When AsPt<sub>5</sub>Zr [#123] is calculated with r²SCAN, the average DOS within approximately ±0.2 eV of the Fermi level is 0.357 states/eV per atom.
We ran vdW-DF2 on Hf on the Zr site (site 1 of 3) in C<sub>5</sub>NbZr<sub>5</sub> [#12] (1 in 15) and found that its average DOS within approximately ±0.4 eV of the Fermi level is 0.346 states/eV per atom.
When HgIn<sub>2</sub>Se<sub>2</sub>Te<sub>2</sub> [#5] is calculated with PET-OMat-S (machine-learned potential), the frequency of the lowest Γ-point optical mode (negative values denote imaginary frequencies) is 35.31 cm⁻¹.
We ran r²SCAN on molybdenum trioxide [#173] (at 600 K) and found that its κ<sub>ph</sub> is 3.9 W m⁻¹ K⁻¹, its isotopically pure lattice thermal conductivity is 3.9 W m⁻¹ K⁻¹, its phonon thermal conductivity κ<sub>ph</sub> in grains of size 100 nm is 3.1 W m⁻¹ K⁻¹, its phonon thermal diffusivity is 1.3 mm²/s, its C<sub>V</sub> is 3.06 MJ/(m³ K) and its heat-capacity-weighted anharmonic phonon linewidth as a percentage of frequency is 4.0.
We ran r2SCAN + spin-orbit coupling on p-type transport in BaF<sub>4</sub>Sr [#141] (remark: The holes are so heavy that they may hop rather than move in bands, which the calculation assumes) and found that its S at carrier concentration 1e+18 cm⁻³ and T = 900 K is 915 μV/K, its S at carrier concentration 1e+19 cm⁻³ and T = 900 K is 716 μV/K, its S at carrier concentration 1e+20 cm⁻³ and T = 900 K is 518 μV/K and its S at carrier concentration 1e+21 cm⁻³ and T = 900 K is 320 μV/K.
We ran r²SCAN on the (11-20) facet of MgNSc<sub>2</sub> [#194] (8.0 Å film) and found that its surface energy σ is 1.38 J m⁻².
When As<sub>4</sub>Fe<sub>3</sub>Mg<sub>3</sub>O<sub>16</sub> [#14] is calculated with HSE06, the calculated minimum direct band gap is 2.81 eV.
We ran r²SCAN on EuCoOS [P63mc] and found that its free-carrier plasma energy without interband screening is 0.56 eV, its first (lowest) plasmon energy is 14.56 eV, its percentage of solar radiation absorbed by an opaque slab is 77 %, its visible transmittance T<sub>vis</sub> at a film thickness of 10 nm is 80 %, its width of the photon-energy range with hyperbolic dispersion is 0.00 eV and its mean interband ε″ (800–2500 nm) is 9.7.
We ran r2SCAN+rVV10 on C<sub>6</sub>H<sub>10</sub>CdN<sub>4</sub>O<sub>8</sub>S<sub>2</sub> [#14] and found that its d<sub>NN</sub>(O–H) is 0.98 Å, its d<sub>NN</sub>(N–H) is 1.02 Å, its d<sub>NN</sub>(C–H) is 1.08 Å, its d<sub>NN</sub>(C–N) is 1.33 Å, its nearest-neighbour spacing d(C–C) is 1.39 Å and its d<sub>NN</sub>(O–S) is 1.45 Å.
We ran r2SCAN+rVV10 with HSE06 band edges on Ni<sub>3</sub>Se<sub>2</sub>(01-12) [R32] on a BaSiO<sub>3</sub>(001) [P2<sub>1</sub>2<sub>1</sub>2<sub>1</sub>] substrate (remark: this method failed a lab check: a barrier's change between two metals on one substrate) and found that its n-type Schottky barrier is 3.95 eV and its p-type Schottky barrier is 2.51 eV.
We ran PBEsol+DMFT on CoGa<sub>2</sub>Ir [#123] and found that its largest paramagnetic-state d-shell local moment at long times is 0.256 μ_B and its maximum instantaneous local moment of a d shell is 1.380 μ_B.
We ran r²SCAN on CaMnBeP2 [P-3m1] and found that its max. atomic moment is 3.66 μ_B, its saturation magnetisation μ_0M_s is 0.00 T and its magnetic energy difference ΔE = E<sub>other</sub> − E<sub>FM</sub> (lowest-energy other order) is -409 meV per magnetic atom.
We ran r2SCAN+rVV10 on PoRb<sub>2</sub>Se<sub>2</sub>V [#12] and found that its electron effective mass at 15° from the normal to the ab plane is 1.4 m_e, its electron effective mass m<sub>e</sub>* at 15° from a is 2.7 m_e and its effective mass of electrons along the crystallographic b axis is 4.5 m_e.
When CsNb<sub>14</sub>P<sub>7</sub>S<sub>14</sub> [#174] is calculated with r2SCAN+rVV10, the calculated electronic band gap is 0.00 eV.
We ran r2SCAN+rVV10 on Rb2CuTaS4 [Fddd] (at 300 K) and found that its size of cubic forces relative to harmonic forces in per cent for classical thermal motion is 20, its 100 × τ<sub>4ph</sub>⁻¹/τ<sub>total</sub>⁻¹ for heat-carrying modes is 18 and its coherence contribution to lattice thermal conductivity in percent is 13.
When CGe<sub>2</sub>Si<sub>2</sub>Sn [#44] is calculated with BEEF-vdW, the atomic volume is 19.9 Å^3/atom.
When antifluorite magnesium plumbide is calculated with PET-OMat, Reuss's bound at 300 K, on a structure that the potential relaxed and DFT didn't, the bulk modulus K is 35 GPa. As measured, it has a bulk modulus of 38.6 GPa.
When Ag<sub>5</sub>Br<sub>2</sub>PS<sub>4</sub> [#38] is calculated with r2SCAN shifted to the HSE06 gap, the refractive index extrapolated to infinite wavelength is 2.38, the ion-clamped dielectric constant is 5.68, the index of refraction at 589 nm is 2.52, the birefringence in the long-wavelength limit is 0.053, the optical birefringence at 589 nm is 0.083 and the E<sub>onset</sub> (direct absorption, α = 1/μm) is 2.82 eV.
We ran r2SCAN+rVV10 with HSE06 band edges on SmRh(110) [Pm-3m] on a ZnTe(110) [F-43m] substrate (remark: this method failed a lab check: a barrier's change between two metals on one substrate; 4f levels left out) and found that its n-type Schottky barrier is 0.83 eV and its p-type Schottky barrier is 1.21 eV.
When F<sub>5</sub>NiRu [#15] is calculated with r2SCAN+U, the nickel 3d occupation number per atom is 8.1, the centroid of the occupied Ni 3d PDOS (E<sub>VBM</sub> = 0) is -4.46 eV, the ruthenium 4d occupation number per atom is 6.0, the centroid of the occupied Ru 4d PDOS (E<sub>VBM</sub> = 0) is -2.49 eV, the fluorine 2p occupation number per atom is 5.6 and the centroid of the occupied F 2p PDOS (E<sub>VBM</sub> = 0) is -5.68 eV.
We ran r²SCAN on ZrV2 [P63/mmc] and found that its absorption cross section per particle volume (C<sub>abs</sub>/V) for a small sphere immersed in water, 400 to 700 nm is 11 μm²/μm³ and its absorption cross section per particle volume (C<sub>abs</sub>/V) for a small sphere immersed in water, 700 to 1350 nm is 3.8 μm²/μm³.
We ran r²SCAN on lanthanum magnesium titanate [#12] and found that its band gap pressure coefficient is 8.0 meV/GPa, its calculated band gap volume deformation potential is -1.29 eV, its calculated volume deformation potential of the minimum direct band gap is -1.57 eV and its bulk modulus B is 161 GPa.
We ran optB88-vdW on Heusler AlCo<sub>2</sub>Nb and found that its average DOS within approximately ±0.2 eV of the Fermi level is 0.340 states/eV per atom, its average v<sub>F</sub> is 3.128 10⁵ m/s, its spin polarization near E<sub>F</sub> is 59.09 % and its largest local spin magnetic moment μ<sub>spin</sub> is 0.996 μ_B. In experiments on it, the ordered moment is 0.67 μB (for Co).
When In<sub>4</sub>Rh<sub>3</sub> [#166] is calculated with rSCAN (remark: doubtful: it includes the strain energy of another functional's geometry), the ΔH<sub>f</sub> is -0.47 eV atom⁻¹.
When HoP [Fm-3m] is calculated with HSE06 (remark: 4f levels left out), the calculated electronic band gap is 0.00 eV.
We ran r²SCAN on IrTi<sub>5</sub>Zn<sub>4</sub> [#123] (remark: elastically unstable) and found that its stiffness matrix element C<sub>11</sub> is 132 GPa, its stiffness matrix element C<sub>12</sub> is 156 GPa, its stiffness matrix element C<sub>13</sub> is 130 GPa, its stiffness matrix element C<sub>33</sub> is 162 GPa, its stiffness matrix element C<sub>44</sub> is 99.6 GPa and its stiffness matrix element C<sub>66</sub> is 106 GPa.
We ran r2SCAN with HSE06 band edges on Zr on the Lu site in BiLuO<sub>3</sub> [#62] (in the growth that favours it most) and found that its defect formation energy at the valence band maximum (q = +1) is -1.46 eV, its defect formation energy at the valence band maximum (q = 0) is 1.59 eV and its defect formation energy at the valence band maximum (q = -1) is 4.12 eV.
We ran r²SCAN on Cu<sub>4</sub>MgSr [#216] and found that its electronic density of states at the Fermi level N(E<sub>F</sub>) is 0.68 per eV per atom.
We ran r²SCAN on Cu<sub>2</sub>MgO<sub>8</sub>P<sub>2</sub> [#5] and found that its density-of-states mass of conduction electrons is 21 m_e, its conduction band effective density of states N<sub>c</sub> at 300 K is 2.4e+21 cm^-3, its splitting between the lowest CB and the next like-spin CB is 0.31 eV, its m<sub>h</sub>* is 5.1 m_e, its density of states effective mass of holes is 5.0 m_e and its valence band effective density of states N<sub>v</sub> at 300 K is 2.8e+20 cm^-3.
We ran HSE06 on Ca<sub>2</sub>Cr<sub>2</sub>O<sub>7</sub> [#2] and found that its calculated electronic band gap is 1.80 eV.
When Fe<sub>3</sub>Pd<sub>13</sub> [#38] is calculated with r²SCAN, the net magnetic moment μ is 0.90 Bohr magnetons per atom.
When MgS<sub>3</sub>Sc<sub>2</sub> [#139] is calculated with r²SCAN, the shear modulus is 63 GPa and the Young's modulus is 155 GPa.